DFT results

With DFT (r2SCAN), we obtain for intermetallic NbCo (No. 63) a formation energy of -0.06 eV per atom. Calculations on SrRu2O4 (I41/amd) with DFT (r2SCAN) yield a formation energy of -1.54 eV per atom. Calculations on La2CuAu3Sb4 (lanthanum copper gold antimonide) (No. 115) with DFT (PBEsol) yield a formation energy of -0.51 eV per atom. As measured, V6Si5 (Ibam) has a formation enthalpy of -557 kJ/mol. With DFT (r2SCAN), we obtain for V6Si5 (vanadium silicide) (No. 72) a formation energy of -0.57 eV per atom. Calculations on intermetallic InTiPt6 (No. 123) with r2SCAN+SOC yield a formation energy of -0.69 eV per atom. When Ta5Ga3 (I4/mcm) is measured, the formation enthalpy is -226.4 kJ/mol (powder, direct synthesis calorimetry at 1373 K). With PET-MAD-S 1.6 (machine-learned potential), we obtain for Ta5Ga3 (I4/mcm) a formation energy of -0.32 eV per atom. With DFT (r2SCAN), we obtain for TaNi9As2 (P4/mmm) a formation energy of -0.18 eV per atom. With r2SCAN+U, we obtain for RbLuCoO3 (Cmcm) a formation energy of -2.36 eV per atom. Calculations on Sr2Pd7ZnP3 (strontium palladium zinc phosphide) (No. 119) with DFT (r2SCAN) yield a formation energy of -0.81 eV per atom. Calculations on intermetallic ScTiAl2 (No. 123) with DFT (r2SCAN) yield a formation energy of -0.44 eV per atom. Calculations on intermetallic TaZn7 (No. 225) with PET-OMat-S (machine-learned potential) yield a formation energy of 0.01 eV per atom. With DFT (r2SCAN), we obtain for YB3O6 (No. 72) a formation energy of -2.97 eV per atom.